compound  symmetry  case  method  remark  result  expt.
In₂Te₂Se  No. 9  temperature: 600, bands: hse06, carriers: electrons, doping: 19  r2SCAN's bands fitted to HSE06's (with spin-orbit coupling)  -  SOC-included HSE06 gap of the input bands 1.49 eV  -
IrRh₃  No. 139  -  r2SCAN meta-GGA  -  ħω_p (intraband, unscreened) 8.87 eV; minimum principal-axis bare plasma energy ħω_p,min 8.47 eV; position of the lowest plasmon resonance 9.21 eV; plasmonic figure of merit −ε′/ε″ at 633 nm 0.96; opaque-surface solar absorptance α_sol 17 %; luminous transmittance T_lum for a 10 nm thin film 9 %  -
MgZnO2  P-4m2  -2% uniaxial strain along [001]  rMGGAC  -  calculated smallest direct gap 2.725 eV  MgZnO2 (alloy, P63mc): band gap = 4.5 eV (film)
CsNO₂  No. 44  -  revPBE0  -  average volume per atom 27.5 A^3/atom  -
Ni₃C(10-14)/Si(110) stack  -  -  r2SCAN+rVV10 with HSE06 band edges  this method failed a lab check: a barrier's change between two metals on one substrate  n-type SBH 0.641 eV; p-type SBH 0.475 eV  -
Sn₂SmLi  No. 63  -  r2SCAN meta-GGA  -  samarium 5d density of states at the Fermi energy per eV per samarium atom 0.48; tin 5s density of states at the Fermi energy per eV per tin atom 0.046; tin 5p density of states at the Fermi energy per eV per tin atom 0.22  -
chalcopyrite-ordered GaSb₀.₅As₀.₅  -  -  r2SCAN+rVV10 and r2SCAN  signs depend on the cell's orientation  piezoelectric stress coefficient e14 0.23 C/m²; piezoelectric stress coefficient e36 0.23 C/m²  -
Zn₂Rh₅Cr  No. 139  -  r2SCAN meta-GGA  -  mean net atomic charge of Cr from Bader analysis 1.05 e; mean net atomic charge of Rh from Bader analysis -0.36 e; mean net atomic charge of Zn from Bader analysis 0.39 e  -
PbH3Br  Cmc21  at 5 GPa  r2SCAN meta-GGA  -  direction-averaged hole mass m_h (harmonic mean) 0.748 m₀  -
AlGa on amorphous ZrO2  -  -  r2SCAN with HSE06 band edges  a learned potential made the glass; doubtful  p-type SBH 4.157 eV  -
InMn₂Ge  No. 107  -  r2SCAN meta-GGA  -  lowest zone-center optical phonon frequency (negative if imaginary) 78.96 cm⁻¹  -
PtY₂LiO₆  No. 14  -  r2SCAN meta-GGA  -  formation energy relative to the convex hull 29 meV atom⁻¹; cohesive energy per atom 5.75 eV per atom; density 7.00 g/cm³; SOC-corrected formation energy -2.508 eV per atom  -